KSnP (P-6m2)
functional: r2SCAN+rVV10
formation energy: -0.45 eV per atom

B2 rhodium aluminide, P = 6 GPa
functional: rev-vdW-DF2
DOS within ~0.2 eV of E<sub>F</sub>: 0.247 states/eV per atom
average electron speed at the Fermi level: 5.707 10⁵ m/s

fcc aluminium
functional: PBE
DOS within ~0.4 eV of E<sub>F</sub>: 0.406 states/eV per atom
direction-averaged Drude plasma frequency: 12.47 eV
orientation-averaged ρλ product: 5.003 10⁻¹⁶ Ω m²
expt.: plasma energy 14.8 eV, product of resistivity and mean free path 7.6 10⁻¹⁶ Ω m² (single crystal, by Fuchs' model, residual resistivity against thickness)

zinc-blende BeSe (F-43m), +2.4% uniaxial strain along [110]
functional: B3LYP
calculated VBM–CBM gap: 3.97 eV
expt.: unstrained BeSe (F-43m): band gap 4.2 eV

InGa<sub>2</sub>As<sub>3</sub> (P3m1)
functional: PBEsol
remark: doubtful
ρ<sub>calc</sub>: 5.398 g/cm³

Y<sub>3</sub>MgN (Pm-3m)
functional: PBE
ρ<sub>calc</sub>: 4.36 g/cm³
E<sub>compound</sub> − E<sub>competing</sub> phases: 3 meV per atom
cohesive energy E<sub>c</sub>: 4.59 eV per atom
density of states at the Fermi level: 1.00 per eV per atom

Ba<sub>2</sub>(SO<sub>3</sub>)(SO<sub>4</sub>) (P2<sub>1</sub>/m)
functional: r2SCANh
calculated smallest valence-to-conduction band separation at the same k-point: 6.32 eV
ρ<sub>calc</sub>: 4.42 g/cm³
E<sub>compound</sub> − E<sub>competing</sub> phases: 52 meV per atom

L10 PdAu
functional: LDA
remark: doubtful
DOS within ~0.4 eV of E<sub>F</sub>: 0.694 states/eV per atom

CsPb<sub>2</sub>F<sub>5</sub> (I-4m2)
functional: PBE0
formation energy: -2.45 eV per atom

tantalum oxide tribromide (P4<sub>2</sub>/mnm)
functional: HSE06
calculated VBM–CBM gap: 3.32 eV

Li<sub>2</sub>MgC (Fm-3m)
functional: r2SCAN
net spin moment: 0.00 μB/atom

AlBNAs (R3m), +1.6% (10-10) biaxial strain
functional: PBEsol
cell volume per atom: 12.7 Å^3/atom

Hf<sub>3</sub>CN<sub>2</sub> (Immm), wavelength: 800, thickness: 10
functional: PBEsol
lowest principal plasma energy: 6.55 eV
second-highest principal plasma energy divided by the highest: 0.93
reflectivity at 800 nm: 90 %
quasi-static Q<sub>LSPR</sub> (−ε<sub>1</sub>/ε<sub>2</sub>) at 800 nm: 4.33
CIELAB lightness: 80
a* value: 8

ScAlN<sub>2</sub> (P3m1)
functional: SevenNet-l3i5 (machine-learned potential)
cell volume per atom: 12.6 Å^3/atom

RhVO4 (Cmm2)
functional: r2SCAN
ρ<sub>calc</sub>: 5.90 g/cm³
E<sub>compound</sub> − E<sub>competing</sub> phases: 24 meV per atom
cohesive energy E<sub>c</sub>: 5.41 eV per atom

Pb2TiSnO6 (I4mm)
functional: HSE06
calculated VBM–CBM gap: 3.56 eV